r2SCAN meta-GGA run on Ag6SbAsS6 in R3 finished: ΔEf = -0.2 eV atom⁻¹
DFT-LDA run on InTe (indium(II) telluride) in P63/mmc, 2D form, 3 layers finished: cleavage energy = 0.2 J/m²
PET-OMAD-S (machine-learned potential) run on CaCN2 in R-3m, at 10 GPa finished: V/N = 13 Å³/atom; vs experiment: CaCN2 (R-3m) at ambient pressure: volume = 14.54 Å³/atom (diffraction)
HSE06+D3 run on Mn2CrHf2N5 in R3m finished: total magnetic moment per atom = 0.0 μB per atom
r2SCAN meta-GGA run on SrZn2As2 in P-3m1 finished: bulk modulus K = 62 GPa
r2SCAN meta-GGA run on Mn4FeCo10Ge5 in I4/m finished: calculated band gap Eg = 0.0 eV
r2SCAN meta-GGA run on ScInGa2O6 in P3m1 (remark: doubtful: it includes the strain energy of another functional's geometry) finished: ΔEf = -2.3 eV atom⁻¹
MACE-MPA-0 (machine-learned potential) run on W2Si3Ge in Amm2 finished: bulk modulus K = 271 GPa
r2SCAN meta-GGA run on AlNbV2O9 in C2/m finished: crystallographic density Dx = 3.95 g/cm^3, atomization energy per atom = 6.16 eV atom⁻¹
G0W0 from r2SCAN run on In2Se2S in Cc, start: r²SCAN finished: smallest vertical quasi-particle gap at the G₀W₀ level with an r²SCAN reference = 2.20 eV, r2SCAN-based G0W0 direct–fundamental gap difference = 0.00 eV
r2SCAN meta-GGA run on Na7LiO4 in P-43m finished: ΔEf = -1.4 eV atom⁻¹
HSE06+D3 run on Li2SnS3 in C2/c finished: calculated smallest valence-to-conduction band separation at the same k-point = 2.34 eV, crystallographic density Dx = 3.75 g/cm^3, formation energy with respect to competing phases = -35 meV atom⁻¹; vs experiment: band gap = 2.38 eV, density = 3.507 g/cm³ (monoclinic, X-ray density)
HSE06@PBE run on GaAlN2 in P3m1, +1% biaxial strain in the (0001) plane, other dimensions held finished: calculated band gap Eg = 3.8 eV
r2SCAN+rVV10 run on V2Be2CN2 in R-3m finished: crystallographic density Dx = 4.84 g/cm^3, atomization energy per atom = 5.94 eV atom⁻¹, DOS(EF) = 0.232 per eV per atom
HSE06@PBE run on caesium silver bismuth chloride double perovskite in Fm-3m finished: calculated band gap Eg = 2.8 eV; vs experiment: band gap = 2.77 eV (cubic double perovskite, powder, optical absorption)
the learned potential PET-MAD, at its own relaxed structure and not DFT's run on NbW2Al in P42/mmc finished: relaxed volume (MLIP only) = 16.02 Å³/atom, formation energy ΔEf predicted by a machine-learned interatomic potential (MLIP) for its own relaxed structure = -0.122 eV atom⁻¹, energy relative to competing phases after MLIP-only relaxation = 75 meV atom⁻¹
r2SCAN meta-GGA run on CuGaSi2As4 in I-42m, temperature: 300 finished: lattice thermal conductivity along the most conductive direction at room temperature (BTE, r2SCAN) = 33.43 W/mK, Tr(κL)/3 of the isotopically pure material at room temperature (BTE, r2SCAN functional) = 30.84 W/mK, 4ph scattering rate Γ_4ph normalised by the total rate for heat-carrying modes at room temperature (BTE with r2SCAN force constants) = 11 %, κ-weighted median phonon MFP (r2SCAN, BTE, 300 K) = 271.0 nm
HSEsol run on BeSe (beryllium selenide) in P63mc finished: calculated band gap Eg = 3.8 eV; vs experiment: BeSe (F-43m): band gap = 4.0 eV
DFT-LDA run on RbTi2SbO6 in Amm2 finished: total magnetic moment per atom = 0.0 μB per atom
r2SCAN meta-GGA run on BaNbAsO5 in Pnma finished: calculated smallest valence-to-conduction band separation at the same k-point = 2.25 eV
PBEsol+D3(BJ) run on Ga2AlAs3 in P3m1 finished: calculated lowest direct band-gap energy E_dir = 0.677 eV
DFT (PBEsol) run on MoW2 in I4/mmm finished: min. optical phonon freq. at Γ (imag. as negative) = 149.5 1/cm, ab-plane electron-phonon resistivity at room temperature = 5.475 μΩ cm, ρph(300 K) along c = 5.562 μΩ cm, EPC constant λ = 0.328, electron mean free path at room temperature = 15.01 nm
r2SCAN meta-GGA run on Ca2SiO4 (calcium orthosilicate) in P212121, no spin finished: crystallographic density Dx = 3.26 g/cm^3, atomization energy per atom = 6.18 eV atom⁻¹; vs experiment: Ca2SiO4 (β, larnite, P21/c): density = 3.338 g/cm³ (X-ray density)
r2SCAN meta-GGA run on EuFeC2 in Amm2 finished: formation energy with respect to competing phases = 31 meV atom⁻¹, DOS(EF) = 0.32 per eV per atom